First-principles data

## hexagonal Mn4Sr3RaO12 (P-6m2)
r²SCAN+SOC results
MCA constant: -0.19 MJ/m³
E_MAE: -0.071 meV per magnetic atom

## monoclinic Li2B12H12 (P21/c)
r²SCAN results
mean atomic volume: 8.9 Å³ per atom
observed: Li2B12H12 (Pa-3): volume 8.45 Å³/atom (293 K, diffraction)

## GaP1−xSbx (x = 0.6875)/InxAl1−xP (x = 0.0625), coherently strained to (001)-oriented In0.081Ga0.919As
HSE06+SOC results
conduction-band offset (In0.0625Al0.9375P minus GaP0.3125Sb0.6875): -0.510 eV
valence-band offset (GaP0.3125Sb0.6875 minus In0.0625Al0.9375P): 1.54 eV
calculated energy gap of GaP0.3125Sb0.6875: 0.816 eV
calculated energy gap of In0.0625Al0.9375P: 1.85 eV

## AuSnSbTe3 (P21/m)
HISS results
calculated smallest valence-to-conduction band gap at the same k-point: 1.140 eV